DFT results

| Formula | Symmetry | Case | Functional | Remark | Result | observed |
|---|---|---|---|---|---|---|
| ScGaN2 | #156 | -2% equibiaxial strain in (0001) | DFT-PBEsol | - | unit-cell edge length a 3.291 Å; unit cell dimension c 5.342 Å; density ρ 4.729 g/cm³; avg. NN distance rNN 1.974 Å; d_min(Ga–first shell) 1.945 Å; maximum distance from Ga to its first-shell neighbors 1.989 Å | - |
| AlBN2 | #115 | +4.5% biaxial (001) strain at constant perpendicular cell length | GW (G0W0 from PBE) | - | computed band gap Eg 4.29 eV | - |
| LiCoSi | #129 | - | DFT-r2SCAN | - | density ρ 3.71 g/cm³; cohesive energy 3.96 eV per atom; N(EF) 0.25 per eV per atom | - |
| Cu3Au-type ScPt3 | - | under uniaxial strain of +4.5% in the [001] direction | DFT-r2SCAN | - | average DOS within approximately ±0.2 eV of the Fermi level 0.674 states/eV per atom; mean Fermi speed 3.926 10⁵ m/s; E(ε) − E(0) 19.74 meV per atom; uniaxial stress (+ tensile, − compressive) 9.080 GPa | - |
| LaRh2Zn | #63 | - | DFT-r2SCAN | - | V/N 18.4 Å³/atom | - |
| Y3Rh4Si4 | #217 | - | DFT-r2SCAN | - | density ρ 6.52 g/cm³; cohesive energy 5.80 eV per atom; N(EF) 0.83 per eV per atom | - |
| Ba2AcN2 | #164 | - | r²SCAN+rVV10 | - | magnetic moment 0.00 μ_B/atom | - |
| calcium fluoride | #225 | -1% equibiaxial strain in (001) | TPSS | - | computed smallest valence-to-conduction band gap at the same k-point 8.261 eV | unstrained CaF2 (Fm-3m): smallest direct gap 12.1 eV (far-UV reflectance) |
| In2PSb | R3m | - | SevenNet-0 (machine-learned potential) | - | GH 11.81 GPa; aggregate Young's modulus Y (VRH) 32.14 GPa; c11 54.40 GPa; c12 29.17 GPa; c13 29.05 GPa; c33 62.72 GPa | - |
| NaTmTe2 | #166 | - | DFT-r2SCAN | - | V/N 30.9 Å³/atom | - |
| orthorhombic tin(II) fluoride | - | - | DFT-r2SCAN | without LO-TO splitting | highest optical phonon frequency at Γ 454 cm⁻¹ | - |
| TiWSi4 | #22 | - | optB88-vdW | - | average DOS within approximately ±0.4 eV of the Fermi level 0.344 states/eV per atom | - |
| MgZnSe2 | P3m1 | - | DFT (LDA) | - | hole effective mass (harmonic mean over directions) 0.328 m0; GH 20.23 GPa; aggregate Young's modulus Y (VRH) 54.53 GPa; c11 88.87 GPa; c12 47.34 GPa | - |
| lithium orthovanadate | #186 | gap: HSE06 | the Bethe-Salpeter equation (on r²SCAN's bands, from HSE06's gap) | - | optical gap (first bright exciton, based on the HSE06 fundamental gap) 3.25 eV | - |
| HO–Si(NH)–O–Si–CCH dimer on a surface strained by +1.5% | - | - | Quantum ESPRESSO (PBE, equivalent core) | - | ΔBE(O 1s) 0.34 eV; right-atom Si 2p core level shift 1.47 eV | - |
| Sr2MnPoO6 | #14 | - | r²SCAN+U | - | density ρ 6.67 g/cm³; ΔE vs. competing phases 34 meV per atom | - |
| c-boron phosphide | - | As_P center, on 1 of 16 sublattice sites | HSE06@PBE | - | computed widest gap in the density of states around EF 2.075 eV; computed energy separation between the highest filled and lowest empty states 2.075 eV | undoped BP (F-43m): band gap 2.1 eV |
| scandia | #167 | - | DFT-PBE | - | E_form -3.51 eV per atom | Sc2O3 (cubic, Ia-3): formation enthalpy -3.957 eV/atom |
| Y2Ti5GaGe2 | I4/mmm | - | DFT-PBE | - | density ρ 5.49 g/cm³; ΔE vs. competing phases 23 meV per atom; cohesive energy 5.02 eV per atom; N(EF) 1.35 per eV per atom | - |
| CsSb2F7 | C2 | - | DFT-r2SCAN | - | computed band gap Eg 5.10 eV | - |
| beta-magnesium arsenide | - | - | r²SCAN+rVV10 | - | density ρ 3.52 g/cm³; ΔE vs. competing phases 20 meV per atom; cohesive energy 3.07 eV per atom | Mg3As2 (Mn2O3 type, Ia-3): density 3.148 g/cm³ |
| InAlSb2 | #115 | -0.75% equibiaxial strain in (001) | DFT (LDA) | - | V/N 31.0 Å³/atom | - |
| C15 TaV2 | #227 | external pressure of 6 GPa | DFT-r2SCAN | doubtful | dimensionless electron–phonon coupling λel-ph 1.045; mean free path of electrons at room temperature 1.500 nm | - |
| BN | F-43m | +2.4% uniaxial strain along [110] | non-SCC DFTB (tight binding) | - | computed band gap Eg 8.33 eV | unstrained BN (cubic, F-43m): band gap 6.1 eV |
| HgIn | #187 | - | DFT-r2SCAN | - | density ρ 10.03 g/cm³; ΔE vs. competing phases 35 meV per atom; cohesive energy 1.42 eV per atom; N(EF) 0.38 per eV per atom | - |
| BeWN2 | #186 | - | DFT-r2SCAN | - | compression modulus 307 GPa | - |
| NaBa2ReH6 | #225 | - | DFT-HSE06 | - | computed minimum vertical gap between the valence and conduction bands 2.29 eV | - |
| Gd2Pd5Pt | P4/mmm | - | DFT-r2SCAN | - | magnetic moment 0.00 μ_B/atom | - |
| CaNi2Si | #194 | - | DFT-PBE | - | E_form -0.55 eV per atom | - |
| IrAl3 | #194 | - | optB88-vdW | - | computed band gap Eg 0.00 eV | - |
| LaMgBeH7 | #76 | - | DFT-r2SCAN | - | magnetic moment 0.00 μ_B/atom | - |
| Y2Sc3N5 | C2/m | neutral N vacancy (site 3 of 3), 30-atom cell, from the pure elements | DFT-PBEsol | - | E_f 3.22 eV | - |